{"compound": "beta-arsenic(III) telluride", "space_group": "R-3m", "system": "(0001) surface plane, terminated by Te over As, from the bulk band edges", "method": "DFT-HSE06", "VBM depth below vacuum [eV]": 4.9}
{"compound": "alpha-N₂SZr₂", "system": "(11-20) surface plane, 7.2 Å film", "method": "DFT (LDA)", "VBM depth below vacuum [eV]": 4.6}
{"compound": "Li3NbO4", "space_group": "P2/c", "system": "(10-1) surface, ending in Li3NbO4 over Li3NbO4, from the bulk band edges", "method": "DFT-HSE06", "VBM depth below vacuum [eV]": 7.7}
{"compound": "FeSbS", "space_group": "P21/c", "system": "(010) surface, ending in SbS over Fe, from the bulk band edges", "method": "DFT-HSE06", "VBM depth below vacuum [eV]": 5.3}
{"compound": "BaCuFSe", "space_group": "P4/nmm", "system": "(102) surface plane, terminated by CuF over Ba, from the bulk band edges", "method": "DFT-HSE06", "VBM depth below vacuum [eV]": 4.0, "experiment": "BaCuFSe (P4/nmm): surface ionisation energy 5.17 eV (film, XPS/UPS)"}
{"compound": "Cu2SiSe3", "space_group": "Cc", "system": "(13-3) surface, ending in Cu2SiSe3 over Cu2SiSe3, from the bulk band edges", "method": "DFT-HSE06", "VBM depth below vacuum [eV]": 5.8}
{"compound": "GdLa₁₅O₂₄", "space_group": "C2", "system": "(110) surface plane, terminated by LaO₂ over La₃O₄, from the bulk band edges", "method": "DFT-HSE06", "VBM depth below vacuum [eV]": 5.0}
{"compound": "AgAlO2", "space_group": "P63/mmc", "system": "(10-10) surface, ending in AgO2 over 2 Al, from the bulk band edges", "method": "DFT-HSE06", "VBM depth below vacuum [eV]": 6.4}
{"compound": "MgHgSe2", "space_group": "R3m", "system": "(10-14) surface, ending in half a plane of MgHg over Se, from the bulk band edges", "method": "r²SCAN+rVV10", "VBM depth below vacuum [eV]": 6.2}
{"compound": "Ga₂O₇Sb₂Sr", "space_group": "R32", "system": "(01-12) surface plane, terminated by half a plane of O over Sb, from the bulk band edges", "method": "DFT-HSE06", "VBM depth below vacuum [eV]": 6.7}
{"compound": "MoSTe", "system": "W replacing Mo (8-fold site) in a sheet, 1 in 12", "method": "DFT-PBEsol", "VBM depth below vacuum [eV]": 5.2}
{"compound": "Cs₂GeI₄", "space_group": "I4/mmm", "system": "(100) surface plane, 11.6 Å film", "method": "DFT (LDA)", "VBM depth below vacuum [eV]": 4.8}
{"compound": "PrTe₂Tl", "space_group": "R-3m", "system": "(10-110) surface plane, terminated by Te over TlPr, from the bulk band edges", "method": "r²SCAN+rVV10", "remark": "4f levels left out", "VBM depth below vacuum [eV]": 4.3}
{"compound": "BaO₃Sb", "space_group": "R-3", "system": "(0001) surface plane", "method": "DFT-r2SCAN", "VBM depth below vacuum [eV]": 3.7}
{"compound": "NbS2F2", "space_group": "P-1", "system": "sheet, 1 layer", "method": "r²SCAN+D3(BJ)-ATM+SOC", "VBM depth below vacuum [eV]": 5.7}
{"compound": "HgSSe₃Zn₃", "space_group": "Cm", "system": "(010) surface plane, 6.0 Å film", "method": "DFT-r2SCAN", "VBM depth below vacuum [eV]": 5.9}